First-principles data

| Crystal | Space group | Theory | Longitudinal speed of sound in a polycrystal [km/s] | Transverse speed of sound in a polycrystal [km/s] | Elastic Debye temperature [K] | experiment |
|---|---|---|---|---|---|---|
| Ir2P | Fm-3m | PET-OMAD-S (machine-learned potential) | 5.027 | 2.361 | 327.2 | - |
| B1 PbTe | - | GFN1-xTB (tight binding) | 4.220 | 2.326 | 248.1 | longitudinal speed of sound = 2910 m/s (rock-salt, ultrasonic), transverse speed of sound = 1559 m/s, Debye temperature = 176.7 K (rock salt, 0 K, from elastic constants, ultrasonic wave velocity) |